When haydeeite (Cu$_{3}$Mg(OH)$_{6}$Cl$_{2}$) is calculated with PBEsol, the lattice parameter a is 6.205 Å and the unit-cell parameter c is 5.698 Å. In the lab, it shows a = 6.273, c = 5.747 Å (293 K, diffraction).
When WCo$_{5}$Al$_{4}$ (P4/mmm) is calculated with r2SCAN, the formation enthalpy is -0.40 eV atom⁻¹.
We ran PBE0@PBE on β-Ga2O3 (C2/m) and found that its theoretical bandgap is 4.72 eV. In experiments on Ga2O3 (C2/m), the band gap is 4.7 eV (approximate value).
We ran r2SCAN with HSE06 band edges on N on O's site in Tb3WO6(BO3) (P63) (site 6c at 0.13 0.62 0.22, in the growth that favours it most) and found that its formation energy at the VBM for charge state +3 is -1.41 eV, its formation energy at the VBM for charge state +2 is -0.85 eV, its formation energy at the VBM for charge state +1 is 0.87 eV, its formation energy at the VBM for charge state 0 is 2.71 eV and its formation energy at the VBM for charge state -1 is 4.68 eV.
When La$_{2}$HAsO (I$\bar{4}$m2) is calculated with r2SCAN, the formation enthalpy is -2.13 eV atom⁻¹.
We ran r2SCAN+rVV10 on Cs$_{2}$BeSiS$_{4}$ (Fddd) and found that its m$_{e}$* is 0.83 m₀.
When Al(100) on Ag$_{2}$ZnSiO$_{4}$(010) is calculated with r2SCAN+rVV10 with HSE06 band edges (remark: this method failed a lab check: a barrier's change between two metals on one substrate), the electron Schottky barrier is 0.0544 eV and the hole Schottky barrier is 2.12 eV.
When Y$_{2}$MnHfO$_{6}$ (P2$_{1}$/c) is calculated with r2SCAN+U, the E above hull is 42 meV per atom, the density ρ is 6.68 g/cm³ and the formation energy with SOC is -3.524 eV atom⁻¹.
When Nb$_{2}$MoO$_{8}$ (Cmm2) ((001) biaxial strain, ε$_{∥}$ = +3%, ε$_{⊥}$ = 0) is calculated with r2SCAN, the theoretical minimum direct band gap is 1.844 eV.
When Rh$_{4}$Si$_{3}$As (Pm) is calculated with r2SCAN, the net magnetic moment μ is 0.00 μB per atom.
When Rb$_{2}$CuNbOTe$_{3}$ (P2$_{1}$/c) is calculated with HSE06, the theoretical minimum direct band gap is 2.14 eV and the theoretical E$_{gap}$ with SO coupling is 2.05 eV.
We ran r2SCAN with hybrid band edges on the Hf$_{0.7}$Al$_{0.3}$O$_{1.85}$/1L WSe$_{2}$ heterojunction (remark: a learned potential made the glass; this method failed its lab check) and found that its CBO (insulator − the semiconductor) is 1.638 eV and its VBO (semiconductor − the insulator) is 2.976 eV.